First-principles data

According to DFT (r2SCAN), a random solid solution of MgSi0.875Ge0.125As2 in I-42d, #122 has an enthalpy of mixing of 0.3 meV/atom, an Ω (regular solution model) of 0.011 eV per shared site, a D_calc of 3.66 g/cm³ and a relative volume deviation from Vegard's law of 0.0 %.
At the r2SCAN+SOC level, Heusler MnNi2Sb shows a spin contribution to the magnetization of 0.92 T. Measurements on it find a saturation moment per atom of 0.8175 μB (low-temperature magnetization).
According to r2SCAN+rVV10 shifted to the HSE06 gap, C4H2ClF6N3O in P-1, #2 has a refractive index extrapolated to infinite wavelength of 1.62, an ε_inf of 2.63, a n at 589 nm of 1.66, a Δn(λ → ∞) of 0.374, a Δn at 589 nm of 0.441 and a V-number of 22.
According to r2SCAN+rVV10, Au2SnTe (gold tin telluride) in P2_1/m, #11 has a total DOS at the Fermi energy calculated with SOC of 0.27 per eV per atom.
According to DFT (r2SCAN), SrMg6Zn3 in P21/m has a cell volume per atom of 22.2 Å³/atom.
At the DFT (r2SCAN) level, V3CoIr6 intermetallic in P2_1/m, #11 shows a principal EFG component V_zz at the Co site of -0.96 ×10²¹ V/m², an asymmetry parameter of the electric field gradient at Co of 0.95, a Co quadrupolar coupling magnitude of 9.72 MHz and a highest Co NQR frequency of 1.88 MHz.
According to hybrid DFT (HSE06), Sn3WO6 (tin tungsten oxide) in P-1, #2 has a theoretical minimum direct band gap of 2.89 eV, a D_calc of 6.04 g/cm³ and a formation energy ΔE_cp relative to the most competing phases of 24 meV/atom.
At the DFT (r2SCAN) level, BiGaCrO6 (bismuth gallium chromium oxide) in P4_2nm, #102 shows a bulk modulus K of 203 GPa.